DFT-r2SCAN predicts that PdAs2 in C2/c, #15 has a mean net atomic charge of Pd from Bader analysis of -0.08 e and a mean net atomic charge of As from Bader analysis of 0.04 e.
r2SCAN with HSE06 band edges predicts that Zr_Y in perovskite YGaO3 (remark: further charges may be stable) has an emission FWHM at room temperature for hole capture in charge state 0 of 0.65 eV.
DFT-r2SCAN gives delafossite AgScO2 a bulk modulus K of 137 GPa.
DFT-r2SCAN predicts that Mn2VGa in P4/mmm, #123 has an abs(CQ) for V of 0.936 MHz, a frequency of the uppermost V NQR line of 0.201 MHz, a principal EFG component Vzz at the Ga site of 4.01 ×10²¹ V/m², an electric field gradient asymmetry η at the gallium nucleus of 0.00, an abs(CQ) for Ga of 16.6 MHz and a frequency of the uppermost Ga NQR line of 8.29 MHz.
WC predicts that GaN has a theoretical band gap Eg of 1.9 eV. In the lab, it shows a band gap of 3.4 eV (wurtzite, optical).
DFT-PBEsol gives TiCoPtZn in F-43m, #216 a ρ(300 K) of 38 uOhm cm.
DFT-HSE06 predicts that ScNbP2 in R-3m, #166 (in the unit cell of ScZrP2) (remark: without LO-TO splitting) has a maximum zone-center phonon frequency (no LO-TO splitting) of 344 cm⁻¹.
Boltzmann equation in r2SCAN, with Mg's mass set to 112.4 predicts that MgSnP2 in I-42d (temperature: 300, mass of: Mg, mass: 112.4) has a share of κ_lat due to interband phonon tunnelling at room temperature (r2SCAN, Boltzmann equation, mass substitution on one element) of 0.48 %, a Γ_4ph/Γ_total of heat-carrying phonons at room temperature (r2SCAN, BTE, mass of one element changed) of 11.8 %, a phonon mean free path at 50% cumulative lattice thermal conductivity at room temperature (BTE, r2SCAN, one element's mass changed) of 390.9 nm, a lattice thermal conductivity along the a axis at room temperature from the Boltzmann transport equation in r2SCAN with the atomic mass of one element changed of 24.52 W m⁻¹ K⁻¹, a b-direction κph at room temperature from the Peierls–Boltzmann equation at the r²SCAN level, with one element assigned a different atomic mass of 24.52 W m⁻¹ K⁻¹ and a κph ∥ c (300 K, phonon BTE, DFT-r2SCAN, modified mass for one element) of 26.67 W m⁻¹ K⁻¹.
DFT-r2SCAN gives Pd12PtSn3 in P4/mmm, #123 an orbital-resolved DOS at EF for Pd 4d (eV⁻¹ per Pd atom) of 0.43, an orbital-resolved DOS at EF for Pt 5d (eV⁻¹ per Pt atom) of 0.73, an orbital-resolved DOS at EF for Sn 5s (eV⁻¹ per Sn atom) of 0.052 and an orbital-resolved DOS at EF for Sn 5p (eV⁻¹ per Sn atom) of 0.16.
GW (G0W0 from r2SCAN) gives S in Pnnm, #58 (under biaxial strain of -3% in the (001) plane) a theoretical band gap Eg of 3.4 eV. Measurements on unstrained S (Fddd) find a band gap of 2.6 eV (300 K).
r2SCAN+U+rVV10 predicts that LiFe3Cl8 in C2/m, #12 has a magnetic moment of 0.0 μB per atom.
DFT-r2SCAN gives the 193Ir Mössbauer spectrum of Ti2Ir2Cu2GaAl in P-4m2 an Ir Mössbauer isomer shift with respect to iridium metal of 1.27 mm/s.